Calculated properties

Calculations on orthorhombic Zn2Ga2O5 (Cmcm) with HSE06 hybrid DFT yield a V/N of 12 A^3/atom.
With r2SCAN+rVV10, we obtain for K2ZrS3 (Cmcm) an E(VB) − E(VB−1) of 0.22 eV.
Calculations on electron transport in cubic Sr3B2N4 (Pm-3m) with HSE06 + spin-orbit coupling yield a Seebeck coefficient at 300 K and a carrier concentration of 1e+18 cm⁻³ of -371 μV/K, a Seebeck coefficient at 300 K and a carrier concentration of 1e+19 cm⁻³ of -184 μV/K and a Seebeck coefficient at 300 K and a carrier concentration of 1e+20 cm⁻³ of -54 μV/K.
Calculations on orthorhombic Ba4TiIr2O10 (Cmc21) with r2SCAN shifted to the HSE06 gap yield an index of refraction for a-polarized light (589 nm) of 2.02, an index of refraction along b at a wavelength of 589 nm of 2.33 and a refractive index n in the crystallographic c direction at λ = 589 nm of 2.31.
With r2SCAN meta-GGA, we obtain for a (210)-oriented surface of orthorhombic V2P (Pnma) a γ_surf of 1.9 J/m².
Calculations on Ba4FeNbO8 (P21/c) with r2SCAN+U shifted to the HSE06 gap yield a direct absorption onset at α = 1 μm⁻¹ of 4.33 eV, a calculated onset–gap separation (E_onset − E_gap) of 0.36 eV, a direct absorption onset at α = 10 μm⁻¹ of 4.94 eV, a linear absorption coefficient (direct transitions, 589 nm) of 0.00 per μm and a theoretical maximum power conversion efficiency of a 0.5 μm thick solar cell from direct absorption of 0.0 %.
With r2SCAN + spin-orbit coupling, we obtain for monoclinic LaAs2P (Pm) (remark: The undoped crystal's own electrons and holes change the coefficient by 10 μV/K or more up to 10¹⁹ per cm³ at 300 K, up to 10²⁰ at 600 K and up to 10²¹ at 900 K, and the second set's often at heavier doping and lower temperature too. Those values, of which some even have their sign reversed, hang on the overlap, and on giving electrons and holes the same relaxation time. r2SCAN can close a real gap. HSE06 gives these bands no gap) an intrinsic carrier density at 300 K of 6.2e+18 cm^-3, an intrinsic carrier density at 600 K of 3.1e+19 cm^-3 and an intrinsic carrier density at 900 K of 7.5e+19 cm^-3.
With r2SCAN meta-GGA, we obtain for ScTaN2 (P63/mmc) a solar energy absorption of an opaque layer of 54 %, a T_lum (film thickness 10 nm) of 21 %, a width of the hyperbolic region of 0.00 eV and an average interband contribution to Im(ε) in the 800–2500 nm range of 5.3.
Calculations on monoclinic BeP2 (C2/c) with r2SCAN + spin-orbit coupling (remark: The undoped crystal's own electrons and holes change the coefficient by 10 μV/K or more up to 10¹⁸ per cm³ at 900 K, and the second set's often at heavier doping and lower temperature too. Those values hang on the gap, and on giving electrons and holes the same relaxation time. r2SCAN usually makes a gap too narrow. HSE06 gives these bands a gap of 1.53 eV) yield an intrinsic electrical conductivity divided by the relaxation time at 600 K of 0.00040 ×10¹⁸ per Ω m s and an intrinsic electrical conductivity divided by the relaxation time at 900 K of 0.023 ×10¹⁸ per Ω m s.
Calculations on MnP-type NiSi with HSE12 yield a V/N of 12 A^3/atom. Measurements on it find a volume of 12.15 Å³/atom (diffraction).
Calculations on rhombohedral RbCeBe2Cl8 (R-3) with r2SCAN+U yield an electron effective mass m_n* (density of states) of 27 m_0, an effective density of states at the conduction band edge at 300 K of 3.5e+21 cm^-3, a gap to the next-higher conduction band in the same spin channel of 0.00 eV, an absolute energy difference between the majority- and minority-spin conduction band edges of 0.86 eV, a valence band DOS mass of 22 m_0 and a valence-band effective DOS at 300 K of 2.7e+21 cm^-3.
With optB88-vdW, we obtain for orthorhombic CoPdAgIn (Pmmm) (in the PtPdAgIn lattice) a net spin moment of 0.3 μB/atom.